Simulation summary

We ran HSE06 on As1 Ge1 P1 Zn1 in Pmc2_1 and found that its theoretical least direct gap is 0.98 eV, its density is 4.72 g/cm³ and its energy above competing phases is 15 meV/atom.

We ran PBEsol on SnSiO4 in I-4 (-1.2% uniaxial strain along [001]) and found that its lowest optical phonon at the zone centre (negative if imaginary) is 121.0 cm⁻¹.

We ran PBE+D3(BJ) on a 2D form of S1 Se3 W2 in Cm (1 layer) and found that its cleavage energy is 0.57 J/m2.

We ran HSE06 on N1 Na1 Sr1 in P4/nmm and found that its theoretical least direct gap is 1.73 eV.

We ran r²SCAN+rVV10 on Ag3 Cu1 F6 in P2_1/c and found that its density is 6.35 g/cm³, its energy above competing phases is -22 meV/atom and its cohesive energy is 3.35 eV/atom.

As measured, ZnAs2 (P21/c) has a density of 5.08 g/cm³. We ran r2SCAN on zinc diarsenide in I4_122 and found that its density is 5.55 g/cm³, its energy above competing phases is 82 meV/atom and its cohesive energy is 2.55 eV/atom.

When Co1 Pb2 Ti6 in P-62m is calculated with r2SCAN, the volume is 18.1 Å³/atom.

When a neutral selenium-on-antimony antisite in rhombohedral diantimony triselenide (35-atom cell) is calculated with PBE+D3(BJ), the mean outward shift of the defect site's first shell of neighbours is -0.083 Å and the largest shift of a host atom is 0.085 Å.

We ran BLYP on pyrite-type MgSe2 in Pa-3 and found that its volume is 24.3 Å³/atom.

When H2 O4 Pb3 in P-42_1c is calculated with r²SCAN+rVV10, the formation energy is -1.21 eV/atom.

Experiment gives Ba2Bi3 (Immm) a volume of 38.43 Å³/atom (293 K, diffraction). When Ba2Bi3 in Fmmm is calculated with PBE, the volume is 39.9 Å³/atom.

When Al1 Ir1 S3 in Pna2_1 is calculated with r²SCAN+rVV10, the magnetic moment is 0.00 μB/atom.

We ran PBEsol on cubic sodium monosulfide and found that its theoretical band gap is 2.43 eV.

When C1 N2 Nb1 Ti2 in I4mm (on the lattice of Hf2NbCN2) is calculated with PBEsol, the mean distance to the nearest neighbour is 2.166 Å and the mean distance from the Ti site to its 6 nearest neighbours is 2.242 Å.

In experiments on La1 Mn1 Si2 (Cmcm), the volume is 18.86 Å³/atom (293 K, diffraction). We ran PBE on La1 Mn1 Si2 in Cmcm and found that its volume is 18.6 Å³/atom.

Measurements on SiO2 (P3221) find a volume of 12.56 Å³/atom (diffraction). We ran r²SCAN0 on SiO2 in I-42d and found that its volume is 14.9 Å³/atom.

We ran r²SCAN+rVV10 on wurtzstannite copper zinc silicon selenide and found that its formation energy is -0.48 eV/atom.

When Al1 Li1 Lu4 Se8 in F-43m (+1.2% biaxial strain in the (110) plane) is calculated with PBEsol, the hole mass (harmonic mean over directions) is 0.383 m_e, the energy relative to the unstrained cell is 1.984 meV/atom and the mean in-plane stress, positive in tension is 1.066 GPa.

We ran r2SCAN on double perovskite Ba2LuNbO6 and found that its density is 7.19 g/cm³ and its cohesive energy is 6.60 eV/atom.

We ran r2SCAN on B2 YMg in Pm-3m and found that its density is 3.39 g/cm³, its cohesive energy is 3.03 eV/atom and its states at Fermi level is 1.198 per eV per atom.

When K3 Nb1 O10 Sc4 in P1 is calculated with r²SCAN+rVV10, the bulk modulus is 82 GPa.

We ran PBE+D3(BJ) on a sheet of 3R-TaS2 in R3m (4 layers) and found that its cleavage energy is 0.58 J/m2.

When As1 B2 N1 in P-4m2 (+1% biaxial strain in the (100) plane) is calculated with revTPSS, the volume is 9.7 Å³/atom.

We ran r2SCAN on Al4 Ni1 Sc1 in Cmcm and found that its formation energy is -0.53 eV/atom.